Simulation summary

In experiments on BaNb7O9 (P4/mmm), the volume is 12.86 Å³/atom (diffraction). We ran r²SCAN on BaNb7O9 (P4/mmm) and found that its equilibrium volume at 300 K is 13.03 A^3/atom, its ρ(300 K) is 6.98 g/cm^3, its B_static is 214 GPa, its bulk modulus K at T = 0 K is 209 GPa, its bulk modulus K at T = 300 K is 206 GPa and its Cp at 300 K is 348 J/(mol K). Experimentally, CaGe(PO4)2 (C2/c) has a volume of 11.48 Å³/atom (293 K, diffraction). When CaGe(PO4)2 (C2/c) is calculated with r²SCAN, the equilibrium volume at 300 K is 11.70 A^3/atom, the ρ(300 K) is 3.58 g/cm^3, the B_static is 82 GPa, the bulk modulus K at T = 0 K is 79 GPa, the bulk modulus K at T = 300 K is 77 GPa and the Cp at 300 K is 194 J/(mol K). As measured, Ba2MnTe3 (Pnma) has a volume of 36.36 Å³/atom (diffraction). When Ba2MnTe3 (Pnma) is calculated with r2SCAN+rVV10, the equilibrium volume at 300 K is 36.83 A^3/atom, the ρ(300 K) is 5.35 g/cm^3, the B_static is 33 GPa, the bulk modulus K at T = 0 K is 33 GPa, the bulk modulus K at T = 300 K is 32 GPa and the Cp at 300 K is 149.4 J/(mol K). When NiTi2O5 (Cmcm) is calculated with r2SCAN+U, the equilibrium volume at 300 K is 11.46 A^3/atom, the ρ(300 K) is 4.25 g/cm^3, the B_static is 184 GPa, the bulk modulus K at T = 0 K is 179 GPa, the bulk modulus K at T = 300 K is 177 GPa and the Cp at 300 K is 152.0 J/(mol K). Experimentally, Ge2Sb2Te5 (P-3m1) has a density of 6.35 g/cm³ (trigonal, single crystal, X-ray density) and a bulk modulus of 44 GPa (trigonal, 298 K, Birch-Murnaghan fit, K' fixed at 4, high-pressure X-ray diffraction). Experimentally, Ge2Sb2Te5 (phase not stated) has a heat capacity of 210 J/(mol K). We ran r2SCAN+rVV10 on hexagonal Ge2Sb2Te5 (P-3m1) and found that its equilibrium volume at 300 K is 30.72 A^3/atom, its ρ(300 K) is 6.17 g/cm^3, its B_static is 30 GPa, its bulk modulus K at T = 0 K is 29 GPa, its bulk modulus K at T = 300 K is 25 GPa and its Cp at 300 K is 224.1 J/(mol K). When BaAl2O(BO3)2 (R32) is calculated with r²SCAN, the equilibrium volume at 300 K is 14.93 A^3/atom, the ρ(300 K) is 3.01 g/cm^3, the B_static is 97 GPa, the bulk modulus K at T = 0 K is 94 GPa, the bulk modulus K at T = 300 K is 95 GPa and the Cp at 300 K is 188 J/(mol K).